DFT results

rhombohedral GaSi₂P (R3m, rhombohedral) by G0W0 with the Wannier-Mott model (from r2SCAN) (remark: estimated for the indirect exciton, with the direct one at 2.11 eV, and with the binding by the Wannier-Mott model) => calculated optical energy gap from BSE on top of G0W0 1.64 eV
rock-salt SrSe (Fm-3m), at 4 GPa by GLLB-SC => calculated energy gap 3.93 eV; vs observed: SrSe (NaCl structure, Fm-3m) at ambient pressure: band gap 3.81 eV (2 K, indirect, X-Gamma)
monoclinic ordered RbFe₂Se₁.₅S₁.₅ (Pm, monoclinic) by r2SCAN+rVV10 => net magnetization 0.00 Bohr magnetons per atom
β-Sn (I4₁/amd, tetragonal), at 4 GPa by PET-MAD-S 1.6 (machine-learned potential) => V/N 25.7 Å^3/atom; vs observed: Sn (I41/amd) at ambient pressure: volume 27.06 Å³/atom (298 K, diffraction)
monoclinic ordered SnS₁.₅Se₀.₅ (Cm, monoclinic), two-dimensional crystal, 2 layers by LDA => energy of cleavage 0.22 J/m^2
monoclinic RbAuCl₄ (C2/c, monoclinic) by r²SCAN => crystal density 3.94 g/cc, energy above the convex hull of competing phases -96 meV per atom, atomization energy per atom 2.70 eV/atom; vs observed: density 4.02 g/cm³ (pycnometry)
face-centered cubic Pd, at 4 GPa by PET-OMAD-S (machine-learned potential) => longitudinal sound speed in the polycrystalline material 4.665 km/s, S-wave velocity of the polycrystalline material 1.754 km/s, Debye temperature derived from elastic moduli 244.3 K; vs observed: Pd (Fm-3m) at ambient pressure: Debye temperature 274 K (compiled low-temperature limit); Pd (cubic, Fm-3m) at ambient pressure: transverse speed of sound 2.005 km/s (0 K); Pd (fcc, Fm-3m) at ambient pressure: longitudinal speed of sound 4540 m/s (293 K)
zinc-blende InP (F-43m, cubic), +2.4% uniaxial strain along [111] by PBE => electron effective mass 0.03 m0; vs observed: unstrained InP (F-43m): electron mass 0.077 m_e (conductivity)
CuAu-ordered In₀.₅Ga₀.₅P (P-4m2, tetragonal), +3% biaxial strain in the (001) plane by PBEsol => out-of-plane strain ε⊥ for the (001) orientation -3.110 %
rhombohedral LiGaS₂ (R3m, rhombohedral), (11-20) surface, 7.2 Å film by PBE => mean distance to the closest neighbouring atom 2.353 angstrom, slab thickness d between the centres of the outermost atoms 6.997 angstrom, shortest interatomic contact 2.305 angstrom
cubic Pb₂La₂O₇ (Fd-3m, cubic) by r²SCAN => r2SCAN-calculated ε_inf 5.15
BiSbTe3 (R3m), sheet, 1 layer by PET-OMAD-S+D3(BJ) (machine-learned potential) => energy of cleavage 0.75 J/m^2
cubic WRe (Pm-3m, cubic) by r²SCAN => V/N 15.3 Å^3/atom
MAX-phase Ti₂CGe by MACE-MPA-0 (machine-learned potential) => V/N 13.4 Å^3/atom
antifluorite Li₂Te (Fm-3m, cubic) by PBE0@PBE => calculated lowest direct bandgap 4.713 eV
InThTe (P4/nmm) by PBEsol => enthalpy of formation -0.81 eV/atom